Rh4Zn3Sn in P4/mmm was studied in the Boltzmann equation for a metal (on r²SCAN's electron-phonon coupling, with PBEsol's spin-orbit correction), where its mean free path of electrons at 300 K in r2SCAN, with any correction for spin-orbit coupling equals 33.8 nm, its phonon-limited resistivity at 300 K equals 4.06 μΩ cm, its resistivity at 300 K of a square wire 8 nm wide in r2SCAN, with any correction for spin-orbit coupling equals 19.5 μΩ cm, its Drude lifetime of the electrons at 300 K in r2SCAN, with any correction for spin-orbit coupling equals 39.2 fs, its ratio of the highest to the lowest resistivity by direction in r2SCAN, with any correction for spin-orbit coupling equals 1.02 and its phonon-limited resistivity at 300 K along the best direction in r2SCAN, with any correction for spin-orbit coupling equals 4.03 μΩ cm. monoclinic CoGe was studied in phonons alone in r²SCAN, at 300 K, where its mean free path of electrons at 300 K in r2SCAN, with any correction for spin-orbit coupling equals 8.0 nm and its phonon-limited resistivity at 300 K equals 14.64 μΩ cm. Experiment gives CoGe (P213) a resistivity of 120 μΩ cm (300 K).